First-principles data

* ordered Ta₀.₅Nb₀.₅C (space group P4/mmm, #123): DFT-PBEsol cell parameter a 3.145 Å, c-axis lattice parameter 4.441 Å, density 11.26 g/cm3, average nearest-neighbor distance 2.221 Å
* K1 P1 Sn1 (space group P6₃mc, #186), in the unit cell of KSnAs: DFT-PBEsol average nearest-neighbor distance 2.864 Å, average nearest-neighbor distance at the 3-coordinate P site 2.677 Å
* face-centered cubic palladium: DFT-PBEsol mean atomic volume 14.6 Å^3/atom [experimental value: volume = 14.71 Å³/atom (diffraction)]
* V (space group Im-3m), at 6 GPa: PET-OMAD-S (machine-learned potential) elastic stiffness constant C11 238.3 GPa, elastic stiffness constant C12 152.2 GPa, elastic stiffness constant C44 -6.76 GPa [experimental value: V (Im-3m) at ambient pressure: C12 = 119 GPa (single crystal, 300 K); V (bcc, Im-3m) at ambient pressure: C11 = 230 GPa (single crystal); V (cubic, Im-3m) at ambient pressure: C44 = 42.6 GPa (single crystal, 293 K)]
* plutonium monoboride (PuB) (space group I4/mmm, #139): DFT-PBE net spin moment 0.00 μ_B/atom
* BaTaO3 (space group Pm-3m): DFT-PBEsol resistivity ρ at 300 K 8.7 μΩ-cm
* B13C2 (space group R-3m): DFT-PBE calculated bandgap energy 0.00 eV
* Al1 Be1 Re3 Si4 (space group I4mm, #107), wavelength: 633, thickness: 10: r2SCAN, for the best-conducting or the mean polarisation photon energy at which the interband ε_2 reaches 1 for the best-conducting or the mean polarization 0.71 eV